Computed values

| Crystal | Symmetry | observed | Method | Volume [Å³/atom] |
|---|---|---|---|---|
| Ba3Au4Sn2 | C2/m, #12 | - | DFT (r2SCAN) | 30.9 |
| EuAu2Si2 | I4/mmm, #139 | volume = 19.15 Å³/atom (diffraction) | DFT (r2SCAN) | 19.2 |